According to hybrid DFT (HSE06), Ca2N2At (space group C2/c) has a computed smallest valence-to-conduction band separation at the same k-point of 1.12 eV and a computed fundamental gap including spin–orbit effects of 0.91 eV.

At the hybrid DFT (HSE06) level, Be4OS3 (space group Pmn21) shows a computed smallest valence-to-conduction band separation at the same k-point of 5.10 eV.

According to r²SCAN+rVV10, LaCuSe₂ (space group P2/m) has a computed smallest valence-to-conduction band separation at the same k-point of 1.45 eV.

At the hybrid DFT (HSE06) level, Mn(HSO4)2 (space group P21/c) shows a computed smallest valence-to-conduction band separation at the same k-point of 6.51 eV.

At the r²SCAN+rVV10 level, Ba6N3Br2Cl (space group P-3m1) shows a computed smallest valence-to-conduction band separation at the same k-point of 1.20 eV.

According to r²SCAN+rVV10, Y₂SbO₅ (space group P2₁) has a computed smallest valence-to-conduction band separation at the same k-point of 1.91 eV.

At the hybrid DFT (HSE06) level, K₄PbGe₃ (space group I-4) shows a computed smallest valence-to-conduction band separation at the same k-point of 1.42 eV.

According to hybrid DFT (HSE06), K₃TbY₂S₆ (space group C2/m) (remark: 4f levels left out) has a computed smallest valence-to-conduction band separation at the same k-point of 3.67 eV.

According to hybrid DFT (HSE06), C₁₄H₁₀ClNO₃S (space group P-1) has a computed smallest valence-to-conduction band separation at the same k-point of 3.60 eV and a computed fundamental gap including spin–orbit effects of 3.60 eV.

According to hybrid DFT (HSE06), Bi2Ga2Al2O9 (space group Pbam) has a computed smallest valence-to-conduction band separation at the same k-point of 4.39 eV, a computed fundamental gap including spin–orbit effects of 4.13 eV and a computed spin-orbit-corrected direct band-gap energy of 4.20 eV.

According to hybrid DFT (HSE06), Rb₄SeS₅ (space group Pmc2₁) has a computed smallest valence-to-conduction band separation at the same k-point of 2.26 eV.

According to hybrid DFT (HSE06), Ca₂SnTe₃ (space group I4/mmm) has a computed smallest valence-to-conduction band separation at the same k-point of 1.01 eV and a computed fundamental gap including spin–orbit effects of 0.88 eV.

According to hybrid DFT (HSE06), Bi2NOF11 (space group P1) has a computed smallest valence-to-conduction band separation at the same k-point of 4.61 eV.

At the GW (G₀W₀@r²SCAN) level, Zn₂VO₄ (space group Imma) shows a computed smallest valence-to-conduction band separation at the same k-point of 1.66 eV, a computed fundamental gap including spin–orbit effects of 1.64 eV, a QP renormalization factor Z_VBM of 0.68 and a QP weight at the CBM of 0.67.

According to hybrid DFT (HSE06), Rb₂LiNp₂S₆ (space group C2/m) has a computed smallest valence-to-conduction band separation at the same k-point of 1.00 eV.

According to hybrid DFT (HSE06), Zn₃PBr₂Cl (space group Pm) has a computed smallest valence-to-conduction band separation at the same k-point of 2.83 eV and a computed fundamental gap including spin–orbit effects of 2.83 eV.

At the hybrid DFT (HSE06) level, C₁₈H₂₂N₂O₄ (space group P-1) shows a computed smallest valence-to-conduction band separation at the same k-point of 5.37 eV and a computed fundamental gap including spin–orbit effects of 5.27 eV.

At the hybrid DFT (HSE06) level, La3BeAlS7 (space group P63) shows a computed smallest valence-to-conduction band separation at the same k-point of 3.99 eV and a computed fundamental gap including spin–orbit effects of 3.78 eV.

According to r²SCAN+rVV10, CsLiPtCl₆ (space group P312) has a computed smallest valence-to-conduction band separation at the same k-point of 2.44 eV and a computed fundamental gap including spin–orbit effects of 2.29 eV.

At the hybrid DFT (HSE06) level, EuRuTeO₆ (space group P-31c) shows a computed smallest valence-to-conduction band separation at the same k-point of 0.10 eV.

At the hybrid DFT (HSE06) level, LiGaO₂ (space group Cm) shows a computed smallest valence-to-conduction band separation at the same k-point of 3.42 eV, a volumetric mass density of 4.21 g/cm^3 and an energy relative to competing phases of 33 meV per atom. Measurements on LiGaO2 (orthorhombic, Pna21) find a band gap of 5.6 eV and a density of 4.17 g/cm³ (single crystal).

At the hybrid DFT (HSE06) level, K₄IO₅ (space group I4) shows a computed smallest valence-to-conduction band separation at the same k-point of 1.91 eV and a computed fundamental gap including spin–orbit effects of 1.77 eV.

At the hybrid DFT (HSE06) level, Rb₃Sr₂UTe₆ (space group C2/m) shows a computed smallest valence-to-conduction band separation at the same k-point of 1.55 eV.

According to G₀W₀@r²SCAN, InPS₄ (space group I-4) (structure from r2SCAN relaxation) has a computed smallest valence-to-conduction band separation at the same k-point of 4.12 eV. As measured, InPS4 (I-4) has a band gap of 3.44 eV.

At the hybrid DFT (HSE06) level, CaEu2I6 (space group P-31m) shows a computed smallest valence-to-conduction band separation at the same k-point of 3.35 eV and a computed fundamental gap including spin–orbit effects of 2.99 eV.

According to hybrid DFT (HSE06), Ga₈B₇N₇Cl₂₄ (space group P1) has a computed smallest valence-to-conduction band separation at the same k-point of 3.98 eV and a computed fundamental gap including spin–orbit effects of 3.54 eV.

At the DFT (r2SCAN) level, Rb₂PbAs₂O₇ (space group C2/c) shows a computed smallest valence-to-conduction band separation at the same k-point of 3.95 eV and a computed fundamental gap including spin–orbit effects of 3.50 eV.

According to DFT (r2SCAN), NaNd₂CuS₄ (space group Cmcm) (remark: 4f levels left out) has a computed smallest valence-to-conduction band separation at the same k-point of 1.13 eV.

At the hybrid DFT (HSE06) level, Sr₂SnTe₂S₂ (space group P2₁/m) shows a computed smallest valence-to-conduction band separation at the same k-point of 1.21 eV, a computed fundamental gap including spin–orbit effects of 0.86 eV and a computed spin-orbit-corrected direct band-gap energy of 1.13 eV.

According to hybrid DFT (HSE06), RbK2LiPb4 (space group Cmcm) has a computed smallest valence-to-conduction band separation at the same k-point of 0.72 eV, a computed fundamental gap including spin–orbit effects of 0.52 eV and a computed spin-orbit-corrected direct band-gap energy of 0.65 eV.

At the hybrid DFT (HSE06) level, SrCaMg₂F₈ (space group I-4) shows a computed smallest valence-to-conduction band separation at the same k-point of 9.17 eV and a computed fundamental gap including spin–orbit effects of 9.15 eV.

At the hybrid DFT (HSE06) level, trigonal LiNbO₃ shows a computed smallest valence-to-conduction band separation at the same k-point of 5.10 eV. Measurements on LiNbO3 (R3c) find a smallest direct gap of 4.3 eV (single crystal, 298 K, direct transition).